Simulation summary

crystal; symmetry; system; method; result; expt.
tetragonal Sr2MgMoO6; -; element: Sr; r²SCAN+U, harmonic; "ratio of upper to lower edge of the lowest phonon band gap (r2SCAN+U, 1 if no gap) 1.02; phonon zero-point energy E_ZP from r2SCAN with a Hubbard U correction 62.1 meV per atom; S_vib (298 K, r2SCAN+U) 216 J/(mol K); r2SCAN+U strontium phonon band center 124 cm-1; r2SCAN+U mean force constant of Sr 98 N/m; single-axis r.m.s. atomic displacement √⟨u²⟩ of Sr at T = 0 K (r2SCAN with Hubbard U) 0.0422 Å"; -
K2 Np1 O4; I4/mmm; -; harmonic phonons (r²SCAN+U, with PBEsol+U's Born charges); "ratio of upper to lower edge of the lowest phonon band gap (r2SCAN+U, 1 if no gap) 1.02; phonon zero-point energy E_ZP from r2SCAN with a Hubbard U correction 47.7 meV per atom; S_vib (298 K, r2SCAN+U) 196.7 J/(mol K); harmonic lattice specific heat at T = 298 K at the r²SCAN+U level 149.1 J/(mol K)"; standard entropy 209 J/(mol K) (298.15 K, integrated low-temperature heat capacity), heat capacity 152.7 J/(mol K) (298.15 K, thermal relaxation calorimetry)
Co1 K1 Mn2 O6; P-31m; element: K; harmonic phonons (r²SCAN+U, with PBEsol+U's Born charges); "ratio of upper to lower edge of the lowest phonon band gap (r2SCAN+U, 1 if no gap) 1.06; phonon zero-point energy E_ZP from r2SCAN with a Hubbard U correction 77.5 meV per atom; S_vib (298 K, r2SCAN+U) 158 J/(mol K); harmonic lattice specific heat at T = 298 K at the r²SCAN+U level 176 J/(mol K); r2SCAN+U potassium phonon band center 113 cm-1; r2SCAN+U mean force constant of K 35 N/m"; -
Cu2 Mg1 O8 P2; P2_1/c; -; harmonic phonons (r²SCAN+U, with PBEsol+U's Born charges); "ratio of upper to lower edge of the lowest phonon band gap (r2SCAN+U, 1 if no gap) 1.08; phonon zero-point energy E_ZP from r2SCAN with a Hubbard U correction 87.7 meV per atom; S_vib (298 K, r2SCAN+U) 217 J/(mol K); harmonic lattice specific heat at T = 298 K at the r²SCAN+U level 217 J/(mol K)"; -
Cd1 Ni2 O6 Te1; R3; -; harmonic phonons (r²SCAN+U, with PBEsol+U's Born charges); "ratio of upper to lower edge of the lowest phonon band gap (r2SCAN+U, 1 if no gap) 1.07; phonon zero-point energy E_ZP from r2SCAN with a Hubbard U correction 66.3 meV per atom; S_vib (298 K, r2SCAN+U) 191 J/(mol K); harmonic lattice specific heat at T = 298 K at the r²SCAN+U level 191 J/(mol K)"; -
Ag1 F6 Sn1; P-1; -; harmonic phonons (r²SCAN+U, with PBEsol+U's Born charges); "ratio of upper to lower edge of the lowest phonon band gap (r2SCAN+U, 1 if no gap) 1.06; phonon zero-point energy E_ZP from r2SCAN with a Hubbard U correction 48.7 meV per atom; S_vib (298 K, r2SCAN+U) 221.6 J/(mol K); harmonic lattice specific heat at T = 298 K at the r²SCAN+U level 169.6 J/(mol K)"; -
Ni16 O32 Po1 Si7; P-43m; -; harmonic phonons (r²SCAN+U, with PBEsol+U's Born charges); "ratio of upper to lower edge of the lowest phonon band gap (r2SCAN+U, 1 if no gap) 1.15; phonon zero-point energy E_ZP from r2SCAN with a Hubbard U correction 78.2 meV per atom; S_vib (298 K, r2SCAN+U) 874 J/(mol K); harmonic lattice specific heat at T = 298 K at the r²SCAN+U level 991 J/(mol K)"; -
Ba2 Cu1 F6; Cmce; -; harmonic phonons (r²SCAN+U, with PBEsol+U's Born charges); "ratio of upper to lower edge of the lowest phonon band gap (r2SCAN+U, 1 if no gap) 1.1; phonon zero-point energy E_ZP from r2SCAN with a Hubbard U correction 39.3 meV per atom; S_vib (298 K, r2SCAN+U) 273.6 J/(mol K); harmonic lattice specific heat at T = 298 K at the r²SCAN+U level 201.6 J/(mol K)"; -
Cu1 Mn1 Ni1 O4; P4_122; -; harmonic phonons (r²SCAN+U, with PBEsol+U's Born charges); "ratio of upper to lower edge of the lowest phonon band gap (r2SCAN+U, 1 if no gap) 1; phonon zero-point energy E_ZP from r2SCAN with a Hubbard U correction 69.2 meV per atom; S_vib (298 K, r2SCAN+U) 121.8 J/(mol K); harmonic lattice specific heat at T = 298 K at the r²SCAN+U level 131.6 J/(mol K)"; -
O4 Sn1 V1; Cmmm; -; harmonic phonons (r²SCAN+U, with PBEsol+U's Born charges); "ratio of upper to lower edge of the lowest phonon band gap (r2SCAN+U, 1 if no gap) 1; phonon zero-point energy E_ZP from r2SCAN with a Hubbard U correction 73.2 meV per atom; S_vib (298 K, r2SCAN+U) 98.4 J/(mol K); harmonic lattice specific heat at T = 298 K at the r²SCAN+U level 109.8 J/(mol K)"; -
Mn4 Ni1 O5; R-3m; element: O; harmonic phonons (r²SCAN+U, with PBEsol+U's Born charges); "ratio of upper to lower edge of the lowest phonon band gap (r2SCAN+U, 1 if no gap) 1; phonon zero-point energy E_ZP from r2SCAN with a Hubbard U correction 51.8 meV per atom; S_vib (298 K, r2SCAN+U) 220 J/(mol K); harmonic lattice specific heat at T = 298 K at the r²SCAN+U level 212 J/(mol K); O-projected average phonon frequency ω_avg (r²SCAN+U) 362 cm-1; r2SCAN+U mean force constant of O 132 N/m"; -
As4 Cu3 Mg1 O14; P1; element: Cu; harmonic phonons (r²SCAN+U, with PBEsol+U's Born charges); "ratio of upper to lower edge of the lowest phonon band gap (r2SCAN+U, 1 if no gap) 1.38; phonon zero-point energy E_ZP from r2SCAN with a Hubbard U correction 74.2 meV per atom; S_vib (298 K, r2SCAN+U) 438 J/(mol K); harmonic lattice specific heat at T = 298 K at the r²SCAN+U level 398 J/(mol K); r2SCAN+U copper phonon band center 193 cm-1; r2SCAN+U mean force constant of Cu 190.2 N/m"; -
Ag2NiMnO4; P2/c; -; harmonic phonons (r²SCAN+U, with PBEsol+U's Born charges); "ratio of upper to lower edge of the lowest phonon band gap (r2SCAN+U, 1 if no gap) 1; phonon zero-point energy E_ZP from r2SCAN with a Hubbard U correction 62.1 meV per atom; S_vib (298 K, r2SCAN+U) 169.6 J/(mol K); harmonic lattice specific heat at T = 298 K at the r²SCAN+U level 156.8 J/(mol K)"; -
Ga1 Mo1 O4; I4_1md; -; harmonic phonons (r²SCAN+U, with PBEsol+U's Born charges); "ratio of upper to lower edge of the lowest phonon band gap (r2SCAN+U, 1 if no gap) 1; phonon zero-point energy E_ZP from r2SCAN with a Hubbard U correction 73.2 meV per atom; S_vib (298 K, r2SCAN+U) 99.6 J/(mol K); harmonic lattice specific heat at T = 298 K at the r²SCAN+U level 109.8 J/(mol K)"; -
Mg1 Mn2 O8 P2; P2_1/c; -; harmonic phonons (r²SCAN+U, with PBEsol+U's Born charges); "ratio of upper to lower edge of the lowest phonon band gap (r2SCAN+U, 1 if no gap) 1.02; phonon zero-point energy E_ZP from r2SCAN with a Hubbard U correction 86.4 meV per atom; S_vib (298 K, r2SCAN+U) 216 J/(mol K); harmonic lattice specific heat at T = 298 K at the r²SCAN+U level 218 J/(mol K); r2SCAN+U lattice heat capacity per unit volume at 298 K in the harmonic approximation 2.344 MJ/(m³·K)"; -
Cr1 Li2 O3; C2/m; -; harmonic phonons (r²SCAN+U, with PBEsol+U's Born charges); "ratio of upper to lower edge of the lowest phonon band gap (r2SCAN+U, 1 if no gap) 1; phonon zero-point energy E_ZP from r2SCAN with a Hubbard U correction 74.9 meV per atom; S_vib (298 K, r2SCAN+U) 85.2 J/(mol K); harmonic lattice specific heat at T = 298 K at the r²SCAN+U level 109.2 J/(mol K)"; -